Calculated properties

| formula | symmetry | system | theory | result | experiment |
|---|---|---|---|---|---|
| Al2Fe3Si3 | P-1, #2 | - | r2SCAN meta-GGA | B/G 1.41; speed of longitudinal sound waves 8.28 km/s; shear wave velocity 5.00 km/s; Debye-averaged speed of sound 5.52 km/s; Debye temperature TD 719 K; lower limit of lattice thermal conductivity 1.9 W/m·K | longitudinal speed of sound = 7.61 km/s (polycrystal, 98% dense, ultrasonic sing-around), transverse speed of sound = 4.53 km/s (polycrystal, 98% dense, ultrasonic sing-around), Debye temperature = 640 K (polycrystal, 98% dense, from elastic constants, from ultrasonic sound velocities) |
| W3ScB4 | Pmm2, #25 | - | r2SCAN meta-GGA | D(EF) with spin-orbit interaction 0.21 per eV per atom; SOC-corrected cohesive energy 6.94 eV atom⁻¹ | - |
| Bi(0001) on top of scheelite-type LiYF4(112) | - | - | r2SCAN+rVV10 with HSE06 band edges | φBn 4.14 eV | - |
| GeSb2Se4 | R-3m | - | r2SCAN+rVV10 | Ge 4s orbital occupancy per atom 1.9; VBM-referenced center of mass of the occupied Ge 4s partial DOS -7.25 eV; Ge 4p orbital occupancy per atom 1.9; Sb 5s orbital occupancy per atom 1.9; VBM-referenced center of mass of the occupied Sb 5s partial DOS -8.89 eV; Sb 5p orbital occupancy per atom 2.5 | - |
| B2 CdTm | - | - | BEEF-vdW | c33 75.6 GPa; c44 45.5 GPa; c66 45.5 GPa | - |
| Sr2PtCu2 | Immm | - | r2SCAN meta-GGA | shortest Cu–Cu distance 2.48 Å; minimum platinum–copper bond distance d_min 2.65 Å; minimum strontium–platinum bond distance d_min 3.10 Å | - |
| NaAgN2O4 | Fdd2 | (100) surface, 9.6 Å film | CHGNet 0.3.0 (machine-learned potential) | surface energy 0.16 J/m^2 | - |
| γ-MnO2H | - | - | r2SCAN+U | bulk modulus B0 109 GPa | bulk modulus = 91 GPa (powder, high-pressure X-ray diffraction to 10.1 GPa) |
| Sn2Pt2Sr | P21/m, #11 | - | r2SCAN meta-GGA | formation energy -0.86 eV atom⁻¹ | - |
| NpCa4N5 | I4/m, #87 | - | r2SCAN shifted to the HSE06 gap+SOC | long-wavelength index of refraction 2.49; electronic dielectric constant 6.19; index of refraction at 589 nm 2.72; zero-frequency electronic birefringence Δn(0) 0.066; optical anisotropy Δn (589 nm) 0.017; direct-transition absorption onset at α = 1 × 10⁴ cm⁻¹ 2.35 eV | - |
| SnMo3W3Ge | R3, #146 | - | mBEEF | calculated band gap 0.00 eV | - |
| Pt3Ca2O8 | R-3m, #166 | - | r2SCAN meta-GGA | formation energy -1.54 eV atom⁻¹ | - |